Computed values

| compound | symmetry | case | theory | remark | result | measured |
|---|---|---|---|---|---|---|
| wurtzite MnTe | - | - | DFT (LDA) | not the ground state; without LO-TO splitting | highest zone-center phonon frequency 196 cm⁻¹ | MnTe (F-43m): highest zone-centre phonon 190 cm⁻¹ (film, 17 K, Raman scattering) |
| monoclinic KClO<sub>3</sub> | - | - | DFT-r2SCAN | - | field gradient Vzz (K) -1.00 ×10²¹ V/m²; field gradient's asymmetry (K) 0.58; quadrupole coupling size (K) 1.45 MHz; highest NQR line (K) 0.765 MHz; field gradient Vzz (Cl) -28.1 ×10²¹ V/m²; field gradient's asymmetry (Cl) 0.01 | - |
| hexagonal Y<sub>6</sub>CuTe<sub>2</sub> | P-62m | - | r²SCAN+rVV10 | - | electrons per atom (filled shells, Te 5p) 4.4; band centre from the Fermi level (filled shells, Te 5p) -4.40 eV | - |
| triclinic C<sub>54</sub>H<sub>58</sub>Sn<sub>2</sub> | P-1 | - | DFT (LDA) | doubtful | hole mass (harmonic mean over directions) 1.832 m_e | - |
| hexagonal HfCuP | P-6m2 | - | DFT-HSE06 | without LO-TO splitting | highest zone-center phonon frequency 404 cm⁻¹ | - |
| Sb<sub>2</sub>S<sub>3</sub>(100)/ZnGeN<sub>2</sub>(010) stack | - | - | r²SCAN+rVV10 | - | work of separation 0.55 J/m²; shortest distance across 2.22 Å; interface dipole -0.14 eV | - |
| monoclinic Mg<sub>3</sub>Al<sub>14</sub>O<sub>24</sub> | Cm | point defect Cl<sub>O</sub>, site 2a at 0.27 0 0.63, in the growth that favours it most | r²SCAN with HSE06 band edges | further charges may be stable | formation energy with Fermi level at valence band top (charge +1) -2.37 eV; formation energy with Fermi level at valence band top (charge -1) 10.62 eV | - |
| MnPt(001)/Au(100) stack | - | - | r²SCAN+rVV10 | - | work of separation 3.84 J/m²; shortest distance across 2.77 Å; contact potential -0.900 eV | - |
| cubic Hf<sub>3</sub>Al<sub>3</sub>N | Fd-3m | - | Boltzmann equation in the hybrid HSE06 | without scattering by electrons; metallic, and in good metals electrons carry most of the heat; the lattice part leaves out scattering by electrons, so may be too high | ratio of the best direction's lattice thermal conductivity to the worst's at 300 K by the Boltzmann equation in HSE06 1.00; lattice thermal conductivity in its worst direction at 300 K by the Boltzmann equation in HSE06 5.68 W/(m K); mean lattice thermal conductivity in HSE06 at 300 K 5.68 W/(m K) | - |
| orthorhombic Ni<sub>5</sub>IrPt<sub>6</sub> | Immm | - | DFT-r2SCAN | - | volume 13.4 Å³ per atom | - |
| brownmillerite Ca<sub>2</sub>Fe<sub>2</sub>O<sub>5</sub> | - | - | BLYP | - | lattice constant a 5.554 Å; lattice constant b 14.954 Å; lattice constant c 5.620 Å | a = 5.39, b = 14.68, c = 5.64 Å (diffraction, on the paper's own axes) |
| cubic TlMgVO<sub>4</sub> | F-43m | - | DFT-HSE06 | - | calculated least direct gap 5.02 eV; calculated band gap with spin-orbit coupling 4.50 eV; calculated least direct gap with spin-orbit coupling 4.52 eV | - |
| C5H5Cl3Hf | P21/m | at 1.5 GPa | r²SCANh | - | calculated smallest direct gap 4.921 eV | - |
| chalcopyrite ZnSiAs<sub>2</sub> | I-42d | - | DFT-r2SCAN | signs depend on the cell's orientation | piezoelectric strain coefficient (d14) -0.9 pC/N; piezoelectric strain coefficient (d36) -2.6 pC/N | - |
| orthorhombic PtSiS | Pca2<sub>1</sub> | - | DFT-r2SCAN | without LO-TO splitting | highest zone-center phonon frequency 452 cm⁻¹ | - |
| orthorhombic BaCaMgP<sub>2</sub> | Cmc2<sub>1</sub> | - | HSE06 with spin–orbit coupling | - | undoped carriers of each sign (900 K) 1e+16 per cm³ | - |